Computed values

Calculations on CsMoO₇P₂ (P2₁/c) with HSE06 yield a calculated band gap of 4.11 eV.
Calculations on the (100) surface of YbCeSe3 (Cmcm) (6.0 Å film) with HSE06 (remark: doubtful: it includes the strain energy of another functional's geometry) yield a surface energy of 0.78 J m⁻².
Calculations on amorphous Ta31Ti27Zr27Y15 oxide with r2SCAN+rVV10 (remark: a learned potential made the glass; this method failed its lab check; its conductivities tend to be low) yield a 100 K thermal conductivity by the Allen-Feldman (AF) method of 0.413 W/(m K), a 150 K thermal conductivity by the Allen-Feldman (AF) method of 0.588 W/(m K), a 200 K thermal conductivity by the Allen-Feldman (AF) method of 0.717 W/(m K), a 250 K thermal conductivity by the Allen-Feldman (AF) method of 0.810 W/(m K), a 400 K thermal conductivity by the Allen-Feldman (AF) method of 0.963 W/(m K) and a 500 K thermal conductivity by the Allen-Feldman (AF) method of 1.01 W/(m K).
With r2SCAN, we obtain for CdN₂Si (I4̄2d) (absolute temperature 300 K) a lattice contribution to the thermal conductivity along a within one grain of size 100 nm of 8.7 W/(m K), a κL ∥ b (within one 100 nm grain) of 8.7 W/(m K) and a κL ∥ c (within one 100 nm grain) of 8.3 W/(m K).
With r2SCAN, we obtain for HfAg3Zn12 (P4/mmm) a real relative permittivity (n² − k²) at 633 nm of -15 and an imaginary permittivity ε″ at 633 nm of 26.
With r2SCAN, we obtain for As₂GeO₈Sr (C2/m) a germanium 4s occupation number per atom of 0.6, an occupied Ge 4s band centre relative to the VBM of -8.72 eV, a germanium 4p occupation number per atom of 1.0, an occupied Ge 4p band centre relative to the VBM of -5.70 eV, an arsenic 4s occupation number per atom of 0.5 and an occupied As 4s band centre relative to the VBM of -8.66 eV.
Calculations on CsErZnSe3 (Cmcm) (on the r2SCAN+rVV10 structure) with LC-ωPBE (remark: 4f levels left out) yield a calculated band gap of 7.68 eV. Experiment gives it an optical gap of 2.56 eV (for the face normal to the 10.9 Å axis, at an unstated temperature, by optical absorption, on a single crystal).
With r2SCAN, we obtain for AuGe₂LaNi (I4̄m2) a reflectance at 450 nm of 47 %, a reflectance at 550 nm of 48 %, a reflectance at 633 nm of 45 % and a reflectance at 650 nm of 45 %.
With LDA, we obtain for CuO (cupric oxide) (P4₂/mmc) (uniaxial [100] strain of -1.6%) a lowest zone-centre optic mode frequency (negative when imaginary) of 178.5 cm^-1.
With r2SCAN, we obtain for NaBa2Cu3S5 (C2/m) an average volume per atom of 21.3 Å³ per atom. Experiment gives it a volume of 21.35 Å³/atom (293 K, diffraction).
With r2SCAN, we obtain for Mg₂O₅Te (C2/c) a hull distance of 10 meV/atom, an atomization energy per atom of 4.60 eV per atom, a ρ of 4.80 g/cm3 and a heat of formation with spin-orbit effects included of -2.107 eV per atom.
Calculations on Ba₂HfN₄Ti (P4mm) with r2SCAN (remark: signs depend on the cell's orientation) yield a piezoelectric stress constant (e15) of 0.01 C/m², a piezoelectric stress constant (e31) of 0.61 C/m² and a piezoelectric stress constant (e33) of -0.87 C/m².